{"compound": "θ-TaN", "space_group": "P-6m2", "method": "HSE06", "HSE06 bulk modulus [GPa]": 374, "shear modulus (HSE06) [GPa]": 274, "modulus of elasticity (HSE06) [GPa]": 660, "experimental value": "bulk modulus = 369 GPa (powder, synchrotron XRD in a diamond anvil cell to 41 GPa); TaN (hcp): Young's modulus = 575.6 GPa"}
{"compound": "Th5Pt4Cd", "space_group": "P4/m", "method": "HSE06", "HSE06 bulk modulus [GPa]": 115, "shear modulus (HSE06) [GPa]": 22, "modulus of elasticity (HSE06) [GPa]": 62}
{"compound": "HgCdTe2", "space_group": "R3m", "method": "HSE06+D3", "HSE06 bulk modulus [GPa]": 47, "shear modulus (HSE06) [GPa]": 15, "modulus of elasticity (HSE06) [GPa]": 40, "mean sound velocity vm [km s⁻¹]": 1.63, "smallest directional shear modulus [GPa]": 8.1}